DFT results

r²SCAN+rVV10 run on Cl₆KMgSc (P-31c) finished: field gradient Vzz (Cl) = -5.00 ×10²¹ V/m², field gradient's asymmetry (Cl) = 0.57, quadrupole coupling size (Cl) = 9.87 MHz, highest NQR line (Cl) = 5.20 MHz
r2SCAN run on Cd₂Se₂TeZn (I-4m2) finished: lowest optical phonon at the zone centre (negative if imaginary) = 35.33 cm⁻¹
r²SCAN+rVV10 run on P63/mmc NbSe2(0001) on R-3m LiRhO2(0001) (remark: this method failed a lab check: work of separation) finished: work of separation = 0.756 J/m²
r2SCAN run on SrPd2Zn5 (Immm) finished: absorption of a small sphere in water (400 to 700 nm) = 25 μm²/μm³, absorption of a small sphere in water (700 to 1350 nm) = 2.5 μm²/μm³
r2SCAN run on Mg3Zn8Sn (P3m1) finished: unscreened plasma energy of free electrons = 5.53 eV, least unscreened plasma energy over polarisations = 5.35 eV, lowest plasmon = 12.33 eV, plasmonic quality −ε1/ε2 at 633 nm = 1.2, sunlight absorbed by an opaque piece = 17 %, daylight through a 10 nm film = 10 %
r²SCAN+rVV10 shifted to the HSE06 gap run on Se₄SnZn₂ (I-42m) finished: computed onset above band gap = 0.05 eV, onset of direct absorption at 10 per μm = 2.71 eV, direct absorption at 589 nm = 2.9 per μm, efficiency of an ideal solar cell 0.5 μm thick by direct absorption = 22.1 %
r2SCAN run on CsVO2(SeO3) (P21) finished: largest Pockels coefficient = 6.66 pm/V, largest n3r = 36.0 pm/V, largest n3r over the permittivity along the field = 4.70 pm/V
revTPSS run on rock-salt TiC (Fm-3m) finished: lattice constant a = 4.318 Å; vs experiment: a = 4.324 Å (X-ray diffraction)
r2SCAN run on RhPd14Zn (Amm2) finished: magnetisation = 0.30 T, spin polarisation at Fermi level = -58 %
r²SCAN+D3(BJ) run on Al₄AsInP₄ (I-4) (remark: doubtful: it includes the strain energy of another functional's geometry) finished: formation energy = -0.64 eV per atom
r2SCAN run on Au₂Mg₄O₃ (P-3m1) finished: volume = 12.1 Å³ per atom
HSE12 run on monoclinic As₂Te₃ finished: computed band gap = 0.89 eV; vs experiment: band gap = 1.0 eV (monoclinic, 0 K)
r2SCAN run on InAlW2O8 (P-3m1) finished: onset of strong absorption (10 per μm) = 4.158 eV, reflectance at 589 nm = 11.91 %, refractive index at 589 nm = 2.054, extinction coefficient at 589 nm = 0.000, refractive index at 193 nm = 1.997
r2SCAN run on FeGe₃Sc (Pbcm) finished: magnetic moment = 0.00 μB per atom
r2SCAN run on BaSr3O4 (Cmmm) finished: nearest neighbours (Sr–O) = 2.57 Å, nearest neighbours (Ba–O) = 2.68 Å
r²SCAN+rVV10 run on La₂Se₄Sr (I-42d) finished: elastic constant (C11) = 121 GPa, elastic constant (C12) = 30.7 GPa, elastic constant (C13) = 32.9 GPa, elastic constant (C33) = 120 GPa, elastic constant (C44) = 30.2 GPa, elastic constant (C66) = 26.4 GPa